Formula	Space group	System	Functional	Remark	Result	measured
IrPtZn6	Pmm2, no. 25	-	r2SCAN meta-GGA	-	absorption of a small sphere in water (400 to 700 nm) 18 μm²/μm³; absorption of a small sphere in water (700 to 1350 nm) 4.3 μm²/μm³	-
Na5Hf2F13	C2/m, no. 12	-	r²SCAN + spin-orbit coupling	-	valence spin splitting 0.00 meV; valence spin splitting coefficient α 0.00 eV Å; conduction spin splitting 0.00 meV; conduction spin splitting coefficient α 0.00 eV Å	-
SrWSiN4	Pca2_1, no. 29	-	r2SCAN meta-GGA	-	calculated least direct gap 3.20 eV	-
LiNiPO4	Cmcm, no. 63	-	r²SCAN+DMFT at 600 K	-	magnetic ions' share of the states at the poorer edge of the gap by DMFT, taken as 0 if there is no gap or a wide band sets it 77 %	-
LuCuS2	P3m1, no. 156	-	r²SCAN shifted to the HSE06 gap	-	calculated onset above band gap 0.74 eV; onset of direct absorption at 10 per μm 3.28 eV; direct absorption at 589 nm 0.00 per μm; efficiency of an ideal solar cell 0.5 μm thick by direct absorption 2.2 %	-
Bi2Ga4O9	Pbam, no. 55	-	r2SCAN meta-GGA	has imaginary modes	electronic permittivity 4.30; refractive index 2.07; birefringence 0.060; reflectance below the gap 0.122; electronic polarisability 24.4 Å³ per formula unit; highest polar longitudinal frequency 877 cm-1	refractive index 2.089 (at 580 nm, least principal value, prism method)
Ca3PdZn3	C2/m, no. 12	-	r2SCAN meta-GGA	-	interband ε2 (0.5 eV) 103; interband ε2 (0.75 eV) 44; interband ε2 (1 eV) 32; interband ε2 (1.25 eV) 21; interband ε2 (1.5 eV) 15; interband ε2 (2 eV) 8.8	-
Ca4PCl5	C2/m, no. 12	+2% strain along the [100] axis, no transverse cell relaxation	DFT (PBEsol)	-	static permittivity 7.9	-
NaCdPO4	Pnma, no. 62	-	r2SCAN meta-GGA	-	rms displacement at 298 K (P, a) 0.076 Å; rms displacement at 298 K (P, b) 0.077 Å; rms displacement at 298 K (P, c) 0.071 Å; rms displacement at 298 K (O, a) 0.101 Å; rms displacement at 298 K (O, b) 0.101 Å; rms displacement at 298 K (O, c) 0.091 Å	-
EuZn5	P6/mmm, no. 191	-	r2SCAN meta-GGA	-	electrons per atom (filled shells, Eu 5d) 2.7; band centre from the Fermi level (filled shells, Eu 5d) -2.52 eV; electrons per atom (filled shells, Eu 4f) 6.8; band centre from the Fermi level (filled shells, Eu 4f) -0.34 eV; electrons per atom (filled shells, Zn 3d) 10; band centre from the Fermi level (filled shells, Zn 3d) -7.58 eV	-
LiCmTiO4	P4/nmm, no. 129	-	r2SCAN meta-GGA	-	mean Bader charge (Li) 0.90 e; mean Bader charge (Cm) 2.10 e; mean Bader charge (Ti) 2.31 e; mean Bader charge (O) -1.33 e	-
BaBi4Cu3O12	Im-3, no. 204	-	r2SCAN meta-GGA	-	nearest neighbours (Cu–O) 1.94 Å; nearest neighbours (Bi–O) 2.25 Å; nearest neighbours (Ba–O) 2.94 Å	-
MgAl2SnAs4	I-42m, no. 121	-	HSE06 hybrid DFT	-	highest zone-centre vibration of the computed cell 356.4 cm⁻¹	-
In2Al4P5Sb	P3m1	+1% biaxial strain in the (10-10) plane	PET-MAD-S 1.6 (machine-learned potential)	-	volume 23.9 Å³ per atom	-
Zr2PdAuGa2	P-6m2, no. 187	superlattice period 1 + 1	PET-OMAD-S (machine-learned potential)	-	shear modulus (Hill average) 48.16 GPa; Young's modulus (Hill average) 128.2 GPa; highest zone-centre vibration of the computed cell 223.2 cm⁻¹; Poisson's ratio (Hill average) 0.331; longitudinal speed of sound in a polycrystal 4.349 km/s; transverse speed of sound in a polycrystal 2.188 km/s	-
F-43m CdS(110) on I-42d ZnSnAs2(110)	-	-	r²SCAN+rVV10 with HSE06 band edges	not checked against measurements	valence offset (film less substrate) -1.42 eV; conduction offset (film less substrate) 0.05 eV	-
NaP15	P-1	interstitial H	r²SCAN+rVV10 with HSE06 band edges	-	zero phonon line (electron capture at charge 0) 1.06 eV; relaxation energy (electron capture at charge 0) 0.95 eV	-
HgCd2SeS2	Cmc21	-	HSE06 + spin-orbit coupling	-	undoped Seebeck coefficient (900 K) -589 μV/K	-
CuBO2	I-42d, no. 122	substitutional beryllium on the boron site, Δμ at the growth limit of lowest defect ΔHf	r²SCAN with HSE06 band edges	further charges may be stable; Its formation energy is below zero at every Fermi level, so either the crystal takes up this defect in bulk, or a competing phase that would limit it isn't listed	formation energy with Fermi level in mid gap -1.19 eV	-
AgLa2Zn3Al4	P-4m2, no. 115	-	PET-MAD-S 1.6 (machine-learned potential)	-	lowest optical phonon at the zone centre (negative if imaginary) 69.13 cm⁻¹	-
Ag2AuTe5	C2/m	-	r²SCAN+rVV10	metallic, and in good metals electrons carry most of the heat	bulk over shear modulus 2.98; longitudinal sound speed 3.30 km/s; transverse sound speed 1.59 km/s; mean sound speed 1.78 km/s; Debye temperature 178 K; minimum lattice thermal conductivity 0.41 W/(m K)	-
defect chalcopyrite ZnAl2Te4	-	-	r²SCAN + spin-orbit coupling	-	undoped Seebeck coefficient (a, 900 K) -307 μV/K; undoped Seebeck coefficient (c, 900 K) -345 μV/K	-
Cs2U3O8(TeO3)2	P-1, no. 2	-	Meep, on r²SCAN with the gap of HSE06	-	wire-grid extinction ratio at 248 nm 8.3 dB; wire-grid transmittance at 248 nm 70 %	-
CoAl2TiO6	R3, no. 146	-	r²SCAN+U	-	volume 9.4 Å³ per atom	-
InPS3Se	P1, no. 1	uniaxial strain ∥ [001]: -1.5%	r2SCAN meta-GGA	without LO-TO splitting	top optical phonon 545 cm⁻¹	-
SnBr2	P6_3/m, no. 176	-	r²SCAN + spin-orbit coupling	-	valence spin splitting 0.00 meV; valence spin splitting coefficient α 0.00 eV Å; conduction spin splitting 0.00 meV; conduction spin splitting coefficient α 0.00 eV Å	-
Hf2Pd2AlSb	I-42d, no. 122	aluminum monovacancy	r²SCAN with HSE06 band edges	-	zero phonon line (electron capture at charge +1) 0.37 eV; relaxation energy (electron capture at charge +1) 0.10 eV; mean phonon energy (electron capture at charge +1) 14 meV; lower bound on the Huang Rhys factor (electron capture at charge +1) 7.4; classical barrier to nonradiative capture (electron capture at charge +1) 0.17 eV; emission peak if radiative (electron capture at charge +1) 0.27 eV	-
K5Eu2Si4O13F	P2_1/m, no. 11	-	r2SCAN meta-GGA	-	hole mass (along b) 19 m_e; hole mass (along a) 32 m_e	-
Zr2AgIn	Pmmm, no. 47	-	HISS	-	lowest optical phonon at the zone centre (negative if imaginary) 96.93 cm⁻¹	-
Ta3V3C	Fd-3m	-	r2SCAN meta-GGA	-	bulk modulus 230 GPa	-
TaNi6Cd	P4/mmm, no. 123	-	N12	-	density of states within about 0.2 eV of the Fermi level 0.790 states/eV per atom	-
YScS3	Pnma, no. 62	T/K = 300	r2SCAN meta-GGA	-	lattice thermal conductivity (a) 2.7 W/(m K); lattice thermal conductivity (b) 2.1 W/(m K); lattice thermal conductivity (c) 1.9 W/(m K)	-